Calculated properties

Q: What does MACE-MPA-0 (machine-learned potential) give for Ta2NbAu6Ga3 [Cmmm] (remark: doubtful: the cell is unstable against strain in DFT)?
A: The incompressibility is 123 GPa.

Task: estimate the r²SCAN result for LaYSb$_{2}$O$_{8}$ [I$\bar{4}$].
Answer: incompressibility 131 GPa

Q: What does r²SCAN give for LaNiZnGa2 [Imm2]?
A: The incompressibility is 90 GPa.

Task: estimate the HSE06 result for Ba$_{2}$Sr$_{2}$CuPdO$_{4}$Se$_{2}$ [I$\bar{4}$m2].
Answer: incompressibility 70 GPa

Q: What does r²SCAN give for CaAl$_{5}$ [Cmcm]?
A: The incompressibility is 64 GPa.

Task: estimate the SevenNet-l3i5+D3(BJ) (machine-learned potential) result for Na$_{2}$Li$_{2}$SnO$_{4}$ [C2/m].
Answer: incompressibility 70 GPa

Task: estimate the r²SCAN result for CsTa6Si6N15 [P-62m].
Answer: incompressibility 124 GPa

Task: estimate the r²SCAN result for LaZr$_{2}$N$_{3}$ [P6$_{3}$/mmc].
Answer: incompressibility 199 GPa

Task: estimate the r2SCAN+rVV10 result for BaIn2Te4 [I422].
Answer: incompressibility 25 GPa

Task: estimate the r²SCAN result for V$_{3}$InC [Cmcm].
Answer: incompressibility 145 GPa

Q: What does SevenNet-l3i5+D3(BJ) (machine-learned potential) give for CsMgIrCl$_{6}$ [P312]?
A: The incompressibility is 24 GPa.

Q: What does r2SCAN+U give for BaLaTi$_{2}$O$_{6}$ [P4/mmm]?
A: The incompressibility is 184 GPa.

Task: estimate the r²SCAN result for Sr$_{2}$Au$_{3}$InAl$_{4}$ [P$\bar{4}$m2].
Answer: incompressibility 76 GPa

Task: estimate the r²SCAN result for Sr$_{2}$CuRuO$_{6}$ [Cm].
Answer: incompressibility 147 GPa

Task: estimate the HSE06 result for RuAl$_{2}$B$_{2}$ [P4/mbm].
Answer: incompressibility 228 GPa

Q: What does r²SCAN give for wolframite-type gallium niobate?
A: The incompressibility is 214 GPa.

Q: What does PET-OMAD-S (machine-learned potential) give for Pb3Sn3S2Se4 [P-3m1]?
A: The incompressibility is 52 GPa.

Task: estimate the r²SCAN result for BeB$_{2}$O$_{4}$ [Pna2$_{1}$].
Answer: incompressibility 206 GPa

Task: estimate the PBEsol result for Cd$_{3}$HgZn$_{2}$TeSe$_{5}$ [Cm].
Answer: incompressibility 53 GPa

In the lab, VSi2 (P6422) shows a bulk modulus of 167.2 GPa (single crystal, Hill average of measured single-crystal elastic constants).
Task: estimate the r²SCAN result for C40 vanadium disilicide [P6$_{4}$22].
Answer: incompressibility 188 GPa

Task: estimate the r²SCAN result for Li$_{2}$RuO$_{3}$ (lithium ruthenate) [C2/m].
Answer: incompressibility 130 GPa

Q: What does r²SCAN give for SrPtZn$_{2}$ [Pnma]?
A: The incompressibility is 79 GPa.

Q: What does r²SCAN give for BaSn(PO4)2 [C2/m]?
A: The incompressibility is 68 GPa.

In the lab, EuCo2As2 (I4/mmm) shows a bulk modulus of 48 GPa (powder, synchrotron XRD in a diamond anvil cell).
Task: estimate the r²SCAN result for EuCo2As2 [I4/mmm].
Answer: incompressibility 86 GPa